Computed values

| compound | symmetry | system | theory | remark | result | expt. |
|---|---|---|---|---|---|---|
| Hf2S7SeSn2 | Cm, No. 8 | neutral Se-on-S antisite (site 1 of 5), cell size N_atoms = 24 | r²SCAN | - | theoretical largest spacing between adjacent energy levels near the Fermi level 0.476 eV; theoretical gap between the highest occupied and lowest unoccupied levels 0.476 eV | - |
| zinc-blende BP | - | ε_[111] = -0.5%, uniaxial | PBE+D3(BJ) | - | theoretical direct gap Eg,dir 3.376 eV | BP (F-43m): smallest direct gap = 4.25 eV (film, photo- and electroreflectance) |
| Nb2N | Pnnm | - | r²SCAN, from the Fermi surface | - | average plasma frequency 5.21 eV | - |
| C3NbW2 | P-6m2, No. 187 | - | PBEsol | - | (ρλ)_ab 11.13 10⁻¹⁶ Ω m²; ρλ along the c-axis 31.39 10⁻¹⁶ Ω m²; Poisson's ratio νH in the Hill approximation 0.244; longitudinal sound velocity vl (polycrystalline) 7.139 km/s; S-wave velocity of the polycrystalline material 4.152 km/s; θD from elastic constants 624.3 K | - |
| BCZr2 | P4/mmm, No. 123 | - | MACE-MPA-0 (machine-learned potential) | without LO-TO splitting | highest optical phonon frequency at Γ 477 cm⁻¹ | - |
| olivine-type LiLuO4Si | - | - | HSE06 | - | magnetization M 0.00 Bohr magnetons per atom | - |
| Br2Cl2Cs2Sr | I4/mmm, No. 139 | - | r²SCAN | - | average volume per atom 41.5 Å^3/atom | - |
| P2S6Sn | C2, No. 5 | - | r²SCAN+rVV10 | - | average volume per atom 25.1 Å^3/atom | - |
| GaNbO6Sr2 | I4/m, No. 87 | - | r²SCAN | - | ρ_calc 5.88 g/cm3; signed distance to the hull of all other phases (positive above) -28 meV per atom; cohesive energy 5.97 eV atom⁻¹ | - |
| BeI4LiNa | I-4, No. 82 | - | r²SCAN+rVV10 | - | average volume per atom 33.9 Å^3/atom | - |
| TlLaSnCl6 | P3 | - | DD-r²SCANH with spin-orbit coupling | - | DD-r2SCANH minimum direct gap minus fundamental gap 0.00 eV | - |
| In2MgS4 | P4122, No. 91 | - | r²SCAN | - | magnetization M 0.00 Bohr magnetons per atom | - |